With HSE, we obtain for the (10$\bar{1}$0) surface plane of Ca$_3$SeS$_2$ in P$\bar{3}$m1, trigonal (terminated by half a plane of CaSe over CaS, from the bulk band edges) a conduction band minimum below the vacuum level of 2.21 eV.
With r²SCAN, we obtain for tetragonal Ba2FHI2 in P-4m2, no. 115 (+1.6% strain applied along the [110] axis) a static ε$_r$ of 9.5.
Calculations on zincblende magnesium monosulfide with HSE06+D3 yield an average volume per atom of 21.9 Å^3/atom. Experiment gives MgS (Fm-3m) a volume of 17.61 Å³/atom (diffraction).
Calculations on Cd$_2$AlSbSe$_2$ in R3m, rhombohedral with r2SCAN+rVV10 yield a net magnetization of 0.00 μB/atom.
With r²SCAN, we obtain for Mg2ScAlO5 in Cmcm a net magnetization of 0.00 μB/atom.
Calculations on ZrCu$_2$Zn$_9$ in I4$_1$/amd, tetragonal with r²SCAN yield a DOS at E$_F$ of 0.17 per eV per atom.
With r2SCAN+rVV10, we obtain for a-Ge$_{0.38}$Sb$_{0.22}$Te$_{0.4}$ (remark: a learned potential made the glass) a mass density (ρ) of 5.63 g/cm3.
With r²SCAN, we obtain for the (010) surface of NbW4Mo3 in Pmmm (ending in NbW2Mo over W2Mo2 and, on the other side, ending in W2Mo2 over NbW2Mo) a mean surface energy γ of 3.19 J/m2 and a mean tensile surface stress averaged over in-plane directions of 3.7 N/m.
With GGA-PBEsol, we obtain for Al$_4$B$_3$Sb$_7$ in Imm2, orthorhombic a transverse acoustic velocity v$_T$ in polycrystalline form of 2.876 km/s and an elastic-constant Debye temperature T$_D$ of 329.7 K.
Calculations on AgCNS in C2/c, monoclinic (ε = +3% along [100], all other strain components zero) with GW (G0W0@r2SCAN) yield a theoretical lowest direct band-gap energy E$_{dir}$ of 4.201 eV.
With GGA-PBEsol, we obtain for CaSeO$_4$ (calcium selenate) in I4$_1$/a, tetragonal a theoretical electronic band gap of 3.39 eV.
With PET-OMat-S (machine-learned potential), we obtain for Y$_2$Si$_3$N$_6$ in C2/m, monoclinic an elastic-constant Debye temperature T$_D$ of 606.7 K.
Calculations on Na$_2$HgF$_4$ in I4$_1$/amd, tetragonal with r²SCAN yield an in-plane electron effective mass m*$_{ab}$ of 0.53 m_0 and a conduction-band effective mass along c of 0.70 m_0.
Calculations on Ta2ON2 in P2/m with r²SCAN yield a calculated density of 11.70 g/cm3, an energy relative to competing phases of 79 meV/atom, an energy of cohesion of 7.44 eV/atom and a total DOS at the Fermi energy of 0.11 per eV per atom.
With r²SCAN, we obtain for Fe$_2$ZrGa in Fm$\bar{3}$m, cubic (remark: the magnetic order is undecided) a max. atomic moment of 2.79 Bohr magnetons, a magnetization of 0.92 T, an unsigned degree of spin polarisation at E$_F$ of 44 % and an energy change from FM to the most stable non-FM ordering of 1 meV per magnetic atom.
Calculations on Ru$_5$Rh in Amm2, orthorhombic with r²SCAN yield a Ru 4d orbital occupancy per atom of 7.1, a mean energy of the filled ruthenium 4d states measured from the Fermi level of -3.30 eV, a Rh 4d orbital occupancy per atom of 8.1 and a mean energy of the filled rhodium 4d states measured from the Fermi level of -3.48 eV.
With PET-OMat-S (machine-learned potential), we obtain for Lu$_2$Sc$_2$InN$_5$ in R3m, rhombohedral an elastic stiffness c44 of 100.7 GPa, a VRH Poisson's ratio of 0.240, a polycrystalline P-wave velocity of 6.391 km/s, a transverse acoustic velocity v$_T$ in polycrystalline form of 3.738 km/s and an elastic-constant Debye temperature T$_D$ of 530.6 K.
With r²SCAN, we obtain for SrNi$_2$SnSb in P4/nmm, tetragonal a ΔE$_f$ of -0.53 eV/atom.
Calculations on KSnPS$_4$ in P2$_1$/c, monoclinic (for T = 300 K) with r²SCAN yield a κ$_L$ of 0.44 W m⁻¹ K⁻¹, a lattice thermal conductivity without isotope scattering of 0.44 W m⁻¹ K⁻¹, a polycrystalline lattice thermal conductivity (100 nm grain size) of 0.42 W m⁻¹ K⁻¹, a lattice thermal diffusivity of 0.32 mm²/s, a C$_V$ per unit volume of 1.37 MJ/(m³ K) and a heat-capacity-weighted anharmonic linewidth-to-frequency ratio in percent of 8.0.
With GGA-PBEsol, we obtain for CoCrSb in Pnma, orthorhombic an average volume per atom of 14.6 Å^3/atom.
Calculations on NaCe$_2$Ag$_3$S$_6$ in C2/m, monoclinic with r²SCAN yield an n-type DOS effective mass of 32 m_0, a N$_c$ at 300 K of 4.6e+21 cm⁻³, a ΔE to next CB of 0.00 eV, a hole effective mass of 1.8 m_0, a valence band DOS mass of 5.0 m_0 and a valence-band effective DOS at 300 K of 2.8e+20 cm⁻³.
With r²SCAN, we obtain for GaAl$_2$B$_2$As$_5$ in Imm2, orthorhombic a hole effective mass (harmonic mean over directions) of 0.250 m_0.
With r2SCAN+U, we obtain for AuV$_2$O$_6$ in P$\bar{1}$, triclinic a C45 of -4.9 GPa, a C46 of -6.9 GPa and a C56 of -5.3 GPa.
With r²SCAN, we obtain for the (021) surface of Ni12Ga7GeAs4 in Pm (no spin) a surface energy γ of 1.44 J/m2.